Lutetium's electron affinity is 0.24 eV.

Hafnium has an electron affinity of 0.18 eV.

For tantalum, the electron affinity is 0.33 eV.

The electron affinity of tungsten is 0.82 eV.

The electron affinity of the rhenium atom is 0.060 eV.

The electron affinity of osmium is 1.08 eV.

In the gas phase, iridium has an electron affinity of 1.56 eV as a free atom.

The electron affinity of platinum is 2.13 eV.

Gold's electron affinity is 2.31 eV.

What is the electron affinity of mercury? It is zero or negative, since the atom doesn't bind an extra electron.